Simulation summary

Dy3Co6Sn5 (Immm) | DFT (r2SCAN) | average Bader volume per Dy atom: 17.1 Å3 | average Bader volume per Co atom: 14.8 Å3 | average Bader volume per Sn atom: 23.8 Å3
TlBaTaS₄ (P2₁/m) | r²SCAN+rVV10 | average Bader volume per Tl atom: 31.7 Å3 | average Bader volume per Ba atom: 27.0 Å3 | average Bader volume per Ta atom: 14.2 Å3 | average Bader volume per S atom: 33.5 Å3
Ag₉Al₅In (R3) | DFT (r2SCAN) | theoretical density: 7.284 g/cc | mean nearest-neighbour distance: 2.640 Å | unit-cell edge length a: 7.684 Å | c: 16.32 Å | average distance from the In site to its 11 nearest neighbors: 2.918 Å
RbNaTiS₃ (Cmcm) | r²SCAN+rVV10 | energy above the ground-state hull: 18 meV/atom | atomization energy per atom: 4.23 eV atom⁻¹ | theoretical density: 2.73 g/cc
TaFe₄Ru (F-43m) | DFT (r2SCAN) | volume magnetization μ_0M: 1.64 T | spin polarization P at the Fermi energy: -37 %
Eu₂Sc₂Sn₂O (I4/mmm) | DFT (r2SCAN) | bulk resistivity times mean free path along the axis where the product is largest: 190 ×10⁻¹⁶ Ω m² | spin polarization of the current: -18 %
S₂O₅F₂ (P-42₁c) | r²SCAN+rVV10 | average volume per atom: 13.9 Å3/atom [experimental value: volume = 14.55 Å³/atom (diffraction)]
rutile tin(IV) oxide (P4₂/mnm), interstitial Cu (Cuᵢ) diffusion, 2+ charge state, unpaired electrons: 1 | DFT (r2SCAN) | E_mig along [0 0 1]: 0.32 eV | upper-bound estimate of the three-dimensional migration energy barrier: 1.95 eV
Sr₂MnMoO₆ (I4/m) | r²SCAN+U and HSE06 | strongest IR peak position: 557 1/cm | IR intensity of the most intense mode: 3976 km/mol | total integrated IR intensity: 13506 km/mol | maximum polar-mode LO frequency ω_LO: 778 1/cm
FeSnF₄ (P-1), (101) surface, F-terminated, with Fe beneath, from the bulk band edges | r²SCAN+U | surface IP: 5.35 eV
TiVC₂ (R-3m), dilute Si impurity | DFT-LDA | enthalpy of solution of Si substituting for C: 3.13 eV | enthalpy of solution of Si substituting for C at the solubility limit: 3.70 eV | volume change per Si atom substituting for C: 10.0 Å3
ZrGe₂(010) (Cmcm)/ZrW₂(100) (Fd-3m) junction | r²SCAN+rVV10 | work of interfacial separation: 4.42 J m⁻² | shortest film–substrate distance: 2.55 Å | CPD: 0.11 eV